Calculated properties

Measurements on unstrained As2S3 (P21/c) find a volume of 23.14 Å³/atom (diffraction). MACE-MPA-0+D3(BJ) (machine-learned potential) predicts that orpiment (arsenic trisulfide) (ε_[001] = -1.2%, uniaxial) has a volume of 22.5 Å³/atom.
DFT (r2SCAN) predicts that orthorhombic Pd6Fe7 (space group Pbam) has a volume of 13.5 Å³/atom.
DFT (PBEsol) predicts that monoclinic In4Cu3 (space group C2/m) has a volume of 19.2 Å³/atom.
DFT (r2SCAN) predicts that tetragonal RhTiSc (space group P4/nmm) has a volume of 17.1 Å³/atom.
Experiment gives unstrained CuTi3 (P4/mmm) a volume of 15.53 Å³/atom (diffraction). DFT (PBEsol) gives cubic CuTi3 (space group Pm-3m) (+0.5% (110) biaxial strain) a volume of 15.1 Å³/atom.
optPBE-vdW gives trigonal CoRh5 (space group P-3m1) a volume of 13.7 Å³/atom.
GFN1-xTB (tight binding) gives orthorhombic Al3InP3As (space group Pmm2) (+0.75% (001) biaxial strain) a volume of 22.7 Å³/atom.
DFT (r2SCAN) gives tetragonal CeOF2 (space group P4/mmm) a volume of 21.6 Å³/atom.
r2SCAN+rVV10 predicts that trigonal Bi4Te5 (space group P-3m1) has a volume of 34.1 Å³/atom.
DFT (PBEsol) gives orthorhombic Y2GaScN4 (space group Cmmm) a volume of 12.7 Å³/atom.
r2SCAN+rVV10 predicts that monoclinic Ni2Sb2Se5 (space group C2/m) has a volume of 22.2 Å³/atom.
optB88-vdW gives hexagonal GaTi4C2As (space group P-6m2) a volume of 13.6 Å³/atom.